First-principles data

According to a learned potential, harmonic, on a structure that the potential relaxed and DFT didn't, Ta₂KCsS₆ [#1] (element: K) has a MLIP ratio of the top to the bottom of the first phonon gap (1 if gapless) of 1.04, a vibrational zero-point energy calculated with a machine learning force field of 34.1 meV atom⁻¹, a vibrational entropy at 298 K from a machine-learning potential of 363 J/(mol K), a MLIP-predicted mean potassium phonon frequency of 68 cm-1 and a √⟨u²⟩ per Cartesian direction for K at T = 298 K (machine-learned force field) of 0.227 Å.
According to PET-MAD, harmonic (on a structure that the potential relaxed and DFT didn't), In₂Mg₃Ba [#191] (element: Ba) has a MLIP ratio of the top to the bottom of the first phonon gap (1 if gapless) of 1.11, a vibrational zero-point energy calculated with a machine learning force field of 23.4 meV atom⁻¹, a vibrational entropy at 298 K from a machine-learning potential of 249.6 J/(mol K), a MLIP harmonic C_V(298 K) of 144.0 J/(mol K), a MLIP-predicted mean barium phonon frequency of 75 cm-1 and a √⟨u²⟩ per Cartesian direction for Ba at T = 298 K (machine-learned force field) of 0.127 Å.
At the a learned potential, harmonic, on a structure that the potential relaxed and DFT didn't level, BeCoB [#43] shows a MLIP ratio of the top to the bottom of the first phonon gap (1 if gapless) of 1.05, a vibrational zero-point energy calculated with a machine learning force field of 77.7 meV atom⁻¹ and a vibrational entropy at 298 K from a machine-learning potential of 40.8 J/(mol K).
According to PET-MAD, harmonic (on a structure that the potential relaxed and DFT didn't), Tl₂Mg₂Ba [#139] (element: Ba) has a MLIP ratio of the top to the bottom of the first phonon gap (1 if gapless) of 1.48, a vibrational zero-point energy calculated with a machine learning force field of 21.4 meV atom⁻¹, a vibrational entropy at 298 K from a machine-learning potential of 221.5 J/(mol K), a MLIP harmonic C_V(298 K) of 120.5 J/(mol K), a MLIP-predicted mean barium phonon frequency of 75 cm-1 and a √⟨u²⟩ per Cartesian direction for Ba at T = 298 K (machine-learned force field) of 0.111 Å.
At the PET-OMat, harmonic, on a structure that the potential relaxed and DFT didn't level, U₃O₆F [#12] shows a MLIP ratio of the top to the bottom of the first phonon gap (1 if gapless) of 1, a vibrational zero-point energy calculated with a machine learning force field of 50.5 meV atom⁻¹ and a vibrational entropy at 298 K from a machine-learning potential of 253 J/(mol K).
According to a learned potential, harmonic, on a structure that the potential relaxed and DFT didn't, Cu₁₀Li₄Na₃ [#123] (element: Na) has a MLIP ratio of the top to the bottom of the first phonon gap (1 if gapless) of 1.02, a vibrational zero-point energy calculated with a machine learning force field of 33.0 meV atom⁻¹, a vibrational entropy at 298 K from a machine-learning potential of 564 J/(mol K) and a MLIP-predicted mean sodium phonon frequency of 92 cm-1.
At the a learned potential, harmonic, on a structure that the potential relaxed and DFT didn't level, Sc2Sn [Pnma] shows a MLIP ratio of the top to the bottom of the first phonon gap (1 if gapless) of 1, a vibrational zero-point energy calculated with a machine learning force field of 30.1 meV atom⁻¹ and a vibrational entropy at 298 K from a machine-learning potential of 101.1 J/(mol K).
At the PET-MAD, harmonic (on a structure that the potential relaxed and DFT didn't) level, CaAl₂O₇B₂ [#155] shows a MLIP ratio of the top to the bottom of the first phonon gap (1 if gapless) of 1.02, a vibrational zero-point energy calculated with a machine learning force field of 100.2 meV atom⁻¹, a vibrational entropy at 298 K from a machine-learning potential of 182 J/(mol K) and a MLIP harmonic C_V(298 K) of 185 J/(mol K).
Experimentally, Ag2S (P21/c) has a standard entropy of 140 J/(mol K) (298.15 K, evaluated compilation). Experimentally, Ag2S (alpha, orthorhombic, P21/c) has a heat capacity of 76.53 J/(mol K) (298 K). At the PET-MAD, harmonic (on a structure that the potential relaxed and DFT didn't) level, Ag2S [P4/nmm] shows a MLIP ratio of the top to the bottom of the first phonon gap (1 if gapless) of 1.54, a vibrational zero-point energy calculated with a machine learning force field of 25.7 meV atom⁻¹, a vibrational entropy at 298 K from a machine-learning potential of 131.4 J/(mol K) and a MLIP harmonic C_V(298 K) of 70.8 J/(mol K).
At the a learned potential, harmonic, on a structure that the potential relaxed and DFT didn't level, Li4Pd2HF [P-6m2] shows a MLIP ratio of the top to the bottom of the first phonon gap (1 if gapless) of 1.1, a vibrational zero-point energy calculated with a machine learning force field of 64.9 meV atom⁻¹ and a vibrational entropy at 298 K from a machine-learning potential of 164.8 J/(mol K).
Measurements on CaSiO3 (C2/c) find a standard entropy of 85.279 J/(mol K) (pseudowollastonite, 298 K). According to a learned potential, harmonic, on a structure that the potential relaxed and DFT didn't, two-layer pseudowollastonite (CaSiO3) [C2/c] has a MLIP ratio of the top to the bottom of the first phonon gap (1 if gapless) of 1.02, a vibrational zero-point energy calculated with a machine learning force field of 85.3 meV atom⁻¹ and a vibrational entropy at 298 K from a machine-learning potential of 85.5 J/(mol K).
According to a learned potential, harmonic, on a structure that the potential relaxed and DFT didn't, LaLiS₂ [#156] has a MLIP ratio of the top to the bottom of the first phonon gap (1 if gapless) of 1.22, a vibrational zero-point energy calculated with a machine learning force field of 36.8 meV atom⁻¹ and a vibrational entropy at 298 K from a machine-learning potential of 122.4 J/(mol K).
Experimentally, CaFe2O4 (Pnma) has a standard entropy of 34.74 cal/(mol K) (298 K). At the a learned potential, harmonic, on a structure that the potential relaxed and DFT didn't level, CaFe2O4 [Fd-3m] shows a MLIP ratio of the top to the bottom of the first phonon gap (1 if gapless) of 1.03, a vibrational zero-point energy calculated with a machine learning force field of 63.0 meV atom⁻¹ and a vibrational entropy at 298 K from a machine-learning potential of 133.0 J/(mol K).
At the a learned potential, harmonic, on a structure that the potential relaxed and DFT didn't level, CaNi2B2N [I4/mmm] shows a MLIP ratio of the top to the bottom of the first phonon gap (1 if gapless) of 1.22, a vibrational zero-point energy calculated with a machine learning force field of 72.8 meV atom⁻¹ and a vibrational entropy at 298 K from a machine-learning potential of 105.0 J/(mol K).
At the PET-OMat, harmonic (on a structure that the potential relaxed and DFT didn't) level, MnNiAs [P4/nmm] (element: Ni) shows a MLIP ratio of the top to the bottom of the first phonon gap (1 if gapless) of 1, a vibrational zero-point energy calculated with a machine learning force field of 31.1 meV atom⁻¹, a vibrational entropy at 298 K from a machine-learning potential of 99.0 J/(mol K), a MLIP harmonic C_V(298 K) of 70.5 J/(mol K), a MLIP-predicted mean nickel phonon frequency of 178 cm-1 and a √⟨u²⟩ per Cartesian direction for Ni at T = 298 K (machine-learned force field) of 0.087 Å.
At the PET-MAD, harmonic (on a structure that the potential relaxed and DFT didn't) level, CaTaWH6 [I4mm] (element: H) shows a MLIP ratio of the top to the bottom of the first phonon gap (1 if gapless) of 3.61, a vibrational zero-point energy calculated with a machine learning force field of 159.3 meV atom⁻¹, a vibrational entropy at 298 K from a machine-learning potential of 108.0 J/(mol K), a MLIP harmonic C_V(298 K) of 87.3 J/(mol K), a MLIP-predicted mean hydrogen phonon frequency of 1205 cm-1 and a √⟨u²⟩ per Cartesian direction for H at T = 298 K (machine-learned force field) of 0.129 Å.
At the PET-MAD, harmonic (on a structure that the potential relaxed and DFT didn't) level, TaNaO₃ [#204] shows a MLIP ratio of the top to the bottom of the first phonon gap (1 if gapless) of 1.1, a vibrational zero-point energy calculated with a machine learning force field of 57.4 meV atom⁻¹, a vibrational entropy at 298 K from a machine-learning potential of 118.5 J/(mol K) and a MLIP harmonic C_V(298 K) of 101.0 J/(mol K).
At the a learned potential, harmonic, on a structure that the potential relaxed and DFT didn't level, CsLiBr2 [P4/nmm] shows a MLIP ratio of the top to the bottom of the first phonon gap (1 if gapless) of 1.41, a vibrational zero-point energy calculated with a machine learning force field of 22.3 meV atom⁻¹ and a vibrational entropy at 298 K from a machine-learning potential of 183.6 J/(mol K).
According to a learned potential, harmonic, on a structure that the potential relaxed and DFT didn't, Cr₈CdCa₃O₁₆ [#115] has a MLIP ratio of the top to the bottom of the first phonon gap (1 if gapless) of 1, a vibrational zero-point energy calculated with a machine learning force field of 72.6 meV atom⁻¹ and a vibrational entropy at 298 K from a machine-learning potential of 445 J/(mol K).
According to PET-OMat, harmonic (on a structure that the potential relaxed and DFT didn't), Mn5Cu8Sb [Cmmm] has a MLIP ratio of the top to the bottom of the first phonon gap (1 if gapless) of 1, a vibrational zero-point energy calculated with a machine learning force field of 30.6 meV atom⁻¹, a vibrational entropy at 298 K from a machine-learning potential of 462 J/(mol K) and a MLIP harmonic C_V(298 K) of 330 J/(mol K).
At the PET-OMAD, harmonic (on a structure that the potential relaxed and DFT didn't) level, HfGeSi [#63] (element: Ge) shows a MLIP ratio of the top to the bottom of the first phonon gap (1 if gapless) of 1, a vibrational zero-point energy calculated with a machine learning force field of 35.5 meV atom⁻¹, a vibrational entropy at 298 K from a machine-learning potential of 91.8 J/(mol K), a MLIP harmonic C_V(298 K) of 69.0 J/(mol K), a MLIP-predicted mean germanium phonon frequency of 179 cm-1 and a √⟨u²⟩ per Cartesian direction for Ge at T = 298 K (machine-learned force field) of 0.078 Å.
According to a learned potential, harmonic, on a structure that the potential relaxed and DFT didn't, RuMoGe [#62] (element: Ge) has a MLIP ratio of the top to the bottom of the first phonon gap (1 if gapless) of 1.03, a vibrational zero-point energy calculated with a machine learning force field of 34.8 meV atom⁻¹, a vibrational entropy at 298 K from a machine-learning potential of 92.1 J/(mol K), a MLIP-predicted mean germanium phonon frequency of 218 cm-1 and a √⟨u²⟩ per Cartesian direction for Ge at T = 298 K (machine-learned force field) of 0.069 Å.
At the a learned potential, harmonic, on a structure that the potential relaxed and DFT didn't level, YCuSb2 [P4/nmm] (element: Sb) shows a MLIP ratio of the top to the bottom of the first phonon gap (1 if gapless) of 1, a vibrational zero-point energy calculated with a machine learning force field of 23.0 meV atom⁻¹, a vibrational entropy at 298 K from a machine-learning potential of 160.4 J/(mol K), a MLIP-predicted mean antimony phonon frequency of 121 cm-1 and a √⟨u²⟩ per Cartesian direction for Sb at T = 298 K (machine-learned force field) of 0.090 Å.
Measurements on AlLiSiO4 (eucryptite) find a standard entropy of 103.7 J/(mol K) (298 K). According to a learned potential, harmonic, on a structure that the potential relaxed and DFT didn't, AlLiSiO₄ [#82] has a MLIP ratio of the top to the bottom of the first phonon gap (1 if gapless) of 1.01, a vibrational zero-point energy calculated with a machine learning force field of 95.3 meV atom⁻¹ and a vibrational entropy at 298 K from a machine-learning potential of 91.7 J/(mol K).
At the PET-MAD, harmonic (on a structure that the potential relaxed and DFT didn't) level, AuLi₂N₃ [#166] shows a MLIP ratio of the top to the bottom of the first phonon gap (1 if gapless) of 3.3, a vibrational zero-point energy calculated with a machine learning force field of 74.6 meV atom⁻¹, a vibrational entropy at 298 K from a machine-learning potential of 130.8 J/(mol K) and a MLIP harmonic C_V(298 K) of 115.2 J/(mol K).
Measurements on AlNaSi3O8 (low albite, P-1) find a standard entropy of 49.51 cal/(mol K) (298.15 K). At the a learned potential, harmonic, on a structure that the potential relaxed and DFT didn't level, AlNaSi₃O₈ [#4] (element: Na) shows a MLIP ratio of the top to the bottom of the first phonon gap (1 if gapless) of 1.14, a vibrational zero-point energy calculated with a machine learning force field of 97.3 meV atom⁻¹, a vibrational entropy at 298 K from a machine-learning potential of 199 J/(mol K), a MLIP-predicted mean sodium phonon frequency of 161 cm-1 and a √⟨u²⟩ per Cartesian direction for Na at T = 298 K (machine-learned force field) of 0.158 Å.
According to PET-MAD, harmonic, on a structure that the potential relaxed and DFT didn't, PbThSe [P4/nmm] has a MLIP ratio of the top to the bottom of the first phonon gap (1 if gapless) of 1, a vibrational zero-point energy calculated with a machine learning force field of 18.0 meV atom⁻¹ and a vibrational entropy at 298 K from a machine-learning potential of 139.5 J/(mol K).
At the a learned potential, harmonic, on a structure that the potential relaxed and DFT didn't level, Ca₂NaN [#164] shows a MLIP ratio of the top to the bottom of the first phonon gap (1 if gapless) of 1, a vibrational zero-point energy calculated with a machine learning force field of 39.4 meV atom⁻¹ and a vibrational entropy at 298 K from a machine-learning potential of 119.2 J/(mol K).
According to a learned potential, harmonic, on a structure that the potential relaxed and DFT didn't, Tl₂P₂S₆ [#71] (element: Tl) has a MLIP ratio of the top to the bottom of the first phonon gap (1 if gapless) of 1.15, a vibrational zero-point energy calculated with a machine learning force field of 43.1 meV atom⁻¹, a vibrational entropy at 298 K from a machine-learning potential of 350 J/(mol K), a MLIP-predicted mean thallium phonon frequency of 40 cm-1 and a √⟨u²⟩ per Cartesian direction for Tl at T = 298 K (machine-learned force field) of 0.174 Å.
According to a learned potential, harmonic, on a structure that the potential relaxed and DFT didn't, ZnPdLu [#189] has a MLIP ratio of the top to the bottom of the first phonon gap (1 if gapless) of 1.05, a vibrational zero-point energy calculated with a machine learning force field of 21.2 meV atom⁻¹ and a vibrational entropy at 298 K from a machine-learning potential of 126.0 J/(mol K).
Experimentally, Na3PO4 (tetragonal, P-421c) has a standard entropy of 173.8 J/(mol K) (298 K). According to a learned potential, harmonic, on a structure that the potential relaxed and DFT didn't, Na₃PO₄ [#161] has a MLIP ratio of the top to the bottom of the first phonon gap (1 if gapless) of 1.33, a vibrational zero-point energy calculated with a machine learning force field of 74.6 meV atom⁻¹ and a vibrational entropy at 298 K from a machine-learning potential of 163.2 J/(mol K).
At the PET-OMat, harmonic (on a structure that the potential relaxed and DFT didn't) level, V3Cr3BP2 [P-62m] shows a MLIP ratio of the top to the bottom of the first phonon gap (1 if gapless) of 1.24, a vibrational zero-point energy calculated with a machine learning force field of 55.5 meV atom⁻¹, a vibrational entropy at 298 K from a machine-learning potential of 185.4 J/(mol K) and a MLIP harmonic C_V(298 K) of 186.3 J/(mol K).